DFT-r2SCAN predicts that NbGe2 (space group P6222) has an unscreened plasma frequency of 3.5 eV, a root mean square electron velocity on the Fermi surface of 0.36 ×10⁶ m/s, a N(EF) for both spins of 0.57 per eV per atom, a λ of 0.70, a transport EPC parameter of 0.67 and a phonon energy at which the cumulative transport electron-phonon coupling reaches half its total of 21 meV. Experimentally, NbGe2 (P6222) has an electron–phonon coupling constant of 0.51 (single crystal, by McMillan's formula, inverted McMillan equation).
r2SCAN+U predicts that trigonal calcium silver manganese chloride CaAgMnCl6 (space group P-31c) has a Vzz at the Mn nucleus of -0.32 ×10²¹ V/m², a ηQ(Mn) of 0.00, a Mn quadrupolar coupling constant CQ (absolute value) of 2.57 MHz, a position of the highest-frequency peak in the manganese NQR spectrum of 0.772 MHz, a Vzz at the Cl nucleus of 13.4 ×10²¹ V/m² and a ηQ(Cl) of 0.61.
r2SCAN+U predicts that monoclinic sodium cobalt fluoride NaCo2F6 (space group C2/m) has a distance to the convex hull of 45 meV atom⁻¹ and a D_calc of 3.72 g/cm³.
DFT-r2SCAN gives ScZr2Fe (space group Pnma) a Vzz at the Sc nucleus of -1.91 ×10²¹ V/m², a ηQ(Sc) of 0.14, a Sc quadrupolar coupling constant CQ (absolute value) of 10.2 MHz, a position of the highest-frequency peak in the scandium NQR spectrum of 2.17 MHz, a Vzz at the Zr nucleus of -6.67 ×10²¹ V/m² and a ηQ(Zr) of 0.58.
DFT-r2SCAN gives Ca2TiSn2O8 (space group C2/m) a distance to the convex hull of 63 meV atom⁻¹, a cohesive energy (E_coh) of 5.59 eV atom⁻¹, a D_calc of 4.74 g/cm³ and a formation enthalpy with spin-orbit coupling of -2.652 eV atom⁻¹.
DFT-r2SCAN predicts that Cs3HSe2O8 phase III has an energy spacing of the two uppermost valence bands of 0.00 eV.
the study of adsorption in BEEF-vdW (on RPBE's structures) gives the trigonal Al11Zn10Cu2Pd24Ta (11-20) surface (space group P-3m1) (slab: large) a standard deviation of the hydrogen adsorption energy over the BEEF-vdW ensemble of 0.15 eV, a standard deviation of the nitrogen adsorption energy over the BEEF-vdW ensemble of 0.27 eV and a spread of the difference between the H* and N* binding energies across the BEEF-vdW ensemble of 0.25 eV.
DD-RSH-CAM gives delafossite silver aluminate (space group R-3m) a calculated lowest direct bandgap of 5.295 eV.
HSE06+D3(BJ) predicts that trigonal H2Hg2O3 (space group P-3m1) has a wavenumber of the lowest-lying optical phonon at the Brillouin zone centre (negative if imaginary) of -187.9 1/cm.
DFT-r2SCAN gives tetragonal Nb2CrIr9 intermetallic (space group P4/mmm) a NN Cr–Ir separation of 2.71 Å, a dNN(Ir–Ir) of 2.71 Å and a NN Nb–Ir separation of 2.74 Å.
DFT-r2SCAN predicts that rhombohedral stannum indium sulfide (space group R3m) (remark: signs depend on the cell's orientation) has a lattice-mediated part of the Pockels coefficient r33 of 0.69 pm/V, a lattice-mediated part of the Pockels coefficient r22 of 0.14 pm/V, a lattice-mediated part of the Pockels coefficient r13 of -0.47 pm/V and a lattice-mediated part of the Pockels coefficient r51 of -0.05 pm/V.
DFT-r2SCAN predicts that Ca2PtCu2 (space group Immm) has an enthalpy of formation of -0.47 eV atom⁻¹.
r2SCAN+rVV10 predicts that triclinic C26H22Ag2F14O4S2 (space group P-1) has a distance to the convex hull of 276 meV atom⁻¹, a cohesive energy (E_coh) of 4.72 eV atom⁻¹ and a D_calc of 2.12 g/cm³.
DFT-HSE06 gives the monoclinic indium gallium aluminum oxide InGaAl2O6 (1 0 0) surface (space group C2/c) (8.0 Å film) a calculated VBM–CBM gap of 3.81 eV.
DFT-r2SCAN gives tetragonal barium samarium palladium oxide BaSm2PdO5 (space group P4/mbm) (at 600 K) a κL along a in a single 100 nm grain of 1.6 W/(m K), a phonon thermal conductivity in the b direction inside one 100 nm grain of 1.6 W/(m K) and a lattice thermal conductivity along the c axis within a single 100 nm grain of 1.9 W/(m K).
DFT-r2SCAN gives BaAsF5 (space group P-1) a barium phonon band centre of 97 1/cm, an arsenic phonon band centre of 224 1/cm and a fluorine phonon band centre of 261 1/cm.
r2SCAN+rVV10 gives tetragonal Fr2SbH (space group I4mm) an enthalpy of formation of -0.40 eV atom⁻¹.
DFT-HSE06 gives Au2SiTe3 (space group Cc) a calculated VBM–CBM gap of 1.43 eV.
DFT-r2SCAN predicts that a disordered solid solution of Zr2Si0.5Ir0.5 (space group I4/mcm) has an average nearest-neighbor distance d(Zr–Si) of 2.82 Å, an average nearest-neighbor distance d(Zr–Ir) of 2.83 Å, an average first-neighbour Si–Si interatomic distance of 2.74 Å, an average nearest-neighbor distance d(Si–Ir) of 2.71 Å and an average first-neighbour Ir–Ir interatomic distance of 2.76 Å.
r2SCAN with HSE06 band edges gives a F-on-As antisite in tetragonal ZnSrAsF (space group P4/nmm) (remark: further charges may be stable) a photoluminescence linewidth at 300 K for recombination of a conduction-band electron with the defect in charge state +2 of 0.42 eV.
DFT-r2SCAN gives orthorhombic Hg2Zn2O2(SeO4)2·H2O (space group Pbcm) a H quadrupolar coupling constant CQ (absolute value) of 0.205 MHz, a position of the highest-frequency peak in the hydrogen NQR spectrum of 0.159 MHz, a Vzz at the Se nucleus of -2.61 ×10²¹ V/m² and a ηQ(Se) of 0.67.
r2SCAN+U predicts that trigonal indium plutonium vanadium chloride InPuVCl6 (space group P-31c) has a volume per atom of 30.9 Å3/atom.
WC predicts that ZrAgAl (space group P-62m) has a density of states within about 0.2 eV of the Fermi energy of 0.410 states/eV per atom.
DFT-HSE06 gives tetragonal Ag3CuCs4Po4 (space group I-42m) (remark: doubtful: it includes the strain energy of another functional's geometry) an energy relative to the composition-weighted average of CsAgPo and CsCuPo in their P4/nmm forms of 4.837 meV atom⁻¹.
PET-MAD-S 1.6+D3(BJ) (machine-learned potential) gives trigonal hafnium tin sulfide HfSnS4 (space group P-3m1) (1 + 1 superlattice) a lattice thermal conductivity at 300 K, averaged over x, y and z of 9.934 W/(m K), a lattice thermal conductivity perpendicular to the c axis at 300 K of 14.51 W/(m K), a c-axis phonon thermal conductivity κph at T = 300 K of 0.778 W/(m K) and an average κL at 300 K (isotopically pure) of 10.12 W/(m K).
DFT-r2SCAN predicts that tetragonal strontium titanium ruthenium oxide Sr3TiRuO7 (space group I4mm) has a Vzz at the Ti nucleus of -0.20 ×10²¹ V/m², a ηQ(Ti) of 0.00, a Ti quadrupolar coupling constant CQ (absolute value) of 1.18 MHz, a position of the highest-frequency peak in the titanium NQR spectrum of 0.253 MHz, a Vzz at the Ru nucleus of -3.77 ×10²¹ V/m² and a ηQ(Ru) of 0.00.
DFT-r2SCAN gives cubic Ta4C3N (space group Pm-3m) a volume per atom of 11.0 Å3/atom.
DFT-HSE06 gives Y2SnGe (space group C2/m) (4 + 4 superlattice) a density of states within about 0.4 eV of the Fermi energy of 0.410 states/eV per atom.
r2SCAN+rVV10 predicts that amorphous Ge35Te34Se31 (remark: a learned potential made the glass) has a material density of 4.969 g/cm³, a Young's modulus of 21.885 GPa, an average coordination number of 2.730, a mean bond distance of 2.536 Å and a per-atom formation energy of -0.060 eV atom⁻¹.
DFT-r2SCAN gives rhombohedral Ag2Al5 intermetallic (space group R-3m) a CIE 1976 lightness of 91, an a* of 2, a colour coordinate b* of -2 and a chroma (C*ab) of 3.
DFT-r2SCAN predicts that rhombohedral sodium lithium neptunium nitride Na4LiNp3N8 (space group R-3m) has a cohesive energy (E_coh) of 4.45 eV atom⁻¹, a D_calc of 6.91 g/cm³ and a formation enthalpy with spin-orbit coupling of -0.920 eV atom⁻¹.
HISS predicts that the (100) surface of Fe8Al2Si (space group C2/m) (5.0 Å film) has a total magnetic moment per atom of 2.05 μB/atom.